Calculations on Al₂SnSe (I4̄2d) (under biaxial strain of +3% in the (110) plane, other dimensions fixed) with GW (G0W0@HSE06) yield a calculated band gap of 1.45 eV.
Calculations on CaTi₄Te₈ (R3̄m) with r²SCAN+rVV10 yield a shear modulus of 19.4 GPa, a Young's modulus of 48.2 GPa, a Poisson ratio of 0.25, a density of 5.41 g/cm³, a hydrostatic bulk modulus of 29.6 GPa and a universal anisotropy index of 1.2.
With r²SCAN+rVV10, we obtain for IrWTe₄ (Cm) a hole density of states mass of 1.6 m_e, an effective density of valence states at 300 K of 5.1e+19 per cm³ and a distance to the next valence band of its spin of 0.17 eV.
With HSE06, we obtain for HgFe₂S₂ (I4/mmm) a calculated band gap of 1.29 eV.
With r²SCAN with spin–orbit coupling, we obtain for K₂AuBi (Cmcm) (remark: The undoped crystal's own electrons and holes change the coefficient by 10 μV/K or more up to 10¹⁸ per cm³ at 900 K, and the second set's often at heavier doping and lower temperature too. Those values hang on the gap, and on giving electrons and holes the same relaxation time. r2SCAN usually makes a gap too narrow. HSE06 gives these bands a gap of 1.28 eV) a undoped Seebeck coefficient (a, 600 K) of -668 μV/K, a undoped Seebeck coefficient (a, 900 K) of -423 μV/K, a undoped Seebeck coefficient (b, 600 K) of 189 μV/K, a undoped Seebeck coefficient (b, 900 K) of 73 μV/K, a undoped Seebeck coefficient (c, 600 K) of -576 μV/K and a undoped Seebeck coefficient (c, 900 K) of -439 μV/K.
Calculations on Mn₃AlB₄ (Pmmm) with r2SCAN yield a volume of 8.9 Å³ per atom.
Calculations on Nb₂MnRh₃ (Cmmm) with r²SCAN with spin–orbit coupling yield an orbital moments (spins along c, Nb) of -0.013 μB.
Calculations on RbPuWO6 (Imma) with r2SCAN yield a nearest neighbours (W–O) of 1.90 Å, a nearest neighbours (Pu–O) of 2.09 Å and a nearest neighbours (Rb–O) of 3.24 Å.
Calculations on glassy (PbO)₀.₅₅₆(Bi₂O₃)₀.₁₁₁(BaO)₀.₁₁₁(TeO₂)₀.₂₂₂ with r²SCAN+rVV10 (remark: a learned potential made the glass) yield a Cahill-Pohl minimum thermal conductivity at 300 K of 0.35 W/(m K), a Cahill-Pohl minimum thermal conductivity at high temperature of 0.36 W/(m K), a longitudinal speed of sound of 2.27 km/s and a transverse speed of sound of 1.24 km/s.
Calculations on Ti₃RuO₈(1 0 1) (Immm) (a half-occupied layer of O termination above a half-occupied layer of RuO₂, a half-occupied layer of O and Ti) with r2SCAN yield a tensile surface stress averaged over directions of -0.5 N/m.
With r2SCAN, we obtain for Cr₂Pt₈P (P4/mmm) a shear modulus of 80.9 GPa, a Young's modulus of 218 GPa, a Poisson ratio of 0.35, a density of 17.1 g/cm³, a hydrostatic bulk modulus of 234 GPa and a universal anisotropy index of 0.33.
Calculations on MgBe₂Te₃ (Cc) with Boltzmann equation in r²SCAN yield a share of the lattice thermal conductivity that is tunnelling between modes in r2SCAN at 300 K of 0.77 %, a ratio of the best direction's lattice thermal conductivity to the worst's at 300 K by the Boltzmann equation in r2SCAN of 1.08, a lattice thermal conductivity in its worst direction at 300 K by the Boltzmann equation in r2SCAN of 14.65 W/(m K), a mean width of the phonons, as a share of their frequency, in r2SCAN at 300 K of 0.6 % and a mean lattice thermal conductivity at 300 K by the Boltzmann equation in r2SCAN of 15.30 W/(m K).
Calculations on Ag₂CuNiF₆ (P2₁/c) with r²SCAN+U yield an electron mass (along b) of 5.6 m_e and an electron mass (along a) of 10 m_e.
Calculations on a K atom occupying a Ba lattice site in BaAgAs (P6₃/mmc) (under the most favorable growth conditions for the defect) with r²SCAN+rVV10 with HSE06 band edges yield a formation energy with Fermi level at valence band top (charge 0) of 0.00 eV and a formation energy with Fermi level at valence band top (charge -1) of 0.00 eV.
With r2SCAN, we obtain for TaV₂Ga (P4/mmm) a mean Bader basin volume (Ta) of 18.4 Å³, a mean Bader basin volume (V) of 12.5 Å³ and a mean Bader basin volume (Ga) of 17.5 Å³.
With r²SCAN+U shifted to the HSE06 gap, we obtain for Bi₆CoO₈(SO₄)₂ (C2) a refractive index at 589 nm (at 7° from a) of 2.07, a refractive index at 589 nm (along b) of 2.13 and a refractive index at 589 nm (nearly perpendicular to the ab plane) of 2.18.
Calculations on Ca on Al's site next to Sc on Al's site in wurtzite AlN (P63mc) with r2SCAN yield a binding energy (positive if they attract) (Ca_Al(+1) + Sc_Al(0) → Ca_Al–Sc_Al(+1)) of -0.04 eV, a binding energy (positive if they attract) (Ca_Al(0) + Sc_Al(0) → Ca_Al–Sc_Al(0)) of -0.02 eV and a binding energy (positive if they attract) (Ca_Al(-1) + Sc_Al(0) → Ca_Al–Sc_Al(-1)) of 0.00 eV.
Calculations on Y₆Sb₅Se (C2/m) with r²SCAN+rVV10 yield a states at the Fermi level of 0.19 per eV per atom.
With PET-OMAD-S (machine-learned potential), we obtain for Ca₂SeTe (P6̄m2) a lowest optical phonon at the zone centre (negative if imaginary) of 67.00 cm⁻¹.
Calculations on YAgCdCl₆ (P3̄1c) with r²SCAN+rVV10 yield a field gradient Vzz (Cl) of -7.60 ×10²¹ V/m², a field gradient's asymmetry (Cl) of 0.68, a quadrupole coupling size (Cl) of 15.0 MHz and a highest NQR line (Cl) of 8.07 MHz.
Calculations on Ca₃Sn (Pm3̄m) with PBEsol yield a volume of 30.2 Å³ per atom.
Calculations on TiNb₂CN₂(1 1 0) (I4/mmm) (6.5 Å thin film) with HSE06 (remark: doubtful: it includes the strain energy of another functional's geometry) yield a surface energy of 1.57 J/m².
With EAM (force field), we obtain for PtAu2Ag4 (Cmmm) a lowest optical phonon at the zone centre (negative if imaginary) of -27.49 cm⁻¹.
Calculations on Ca6AuZn5 (Cmmm) with r2SCAN yield a shear modulus of 24.7 GPa, a Young's modulus of 61.4 GPa, a Poisson ratio of 0.24, a density of 4.37 g/cm³, a hydrostatic bulk modulus of 39.6 GPa and a universal anisotropy index of 0.44.
Calculations on P63/mmc NiSb(0001) on Fm-3m Cu(111), fit 2 with r²SCAN+rVV10 yield a shortest distance across of 2.29 Å.
Calculations on Ca₃NiGa₃Si₂ (P6̄2m) with r2SCAN yield a formation energy of -0.48 eV per atom.
Calculations on Nb₆Mo (R3̄) with vdW-DF-cx yield a density of states within about 0.2 eV of the Fermi level of 1.211 states/eV per atom.
Calculations on stannite Cu2ZnSiTe4 (I-42m) (at 3 GPa) with PET-OMat-S (machine-learned potential) yield a volume of 25.9 Å³ per atom.
Calculations on CaBr₂(110) with a NaF(100) overlayer, coincidence cell 2 with r²SCAN+rVV10 with HSE06 band edges yield a valence offset (film less substrate) of -0.506 eV and a conduction offset (film less substrate) of 2.44 eV.
Calculations on Li₂TcGaH₆ (Cm) with r2SCAN yield a hole mass (along c) of 0.44 m_e, a hole mass (along b) of 4.0 m_e and a hole mass (normal to the bc plane) of 9.6 m_e.
With LDA, we obtain for vanadium pentafluoride (Cc) a volume of 12.0 Å³ per atom. Experiment gives VF5 (Pnma) a volume of 14.16 Å³/atom (diffraction).
Calculations on Ba₅Bi₃O(1 0 1) (I4/mcm) (a half-occupied layer of Ba termination above Bi, pattern: 1 of 2 that end so, from the bulk band edges) with r²SCAN+rVV10 yield a surface ionization energy of 2.43 eV.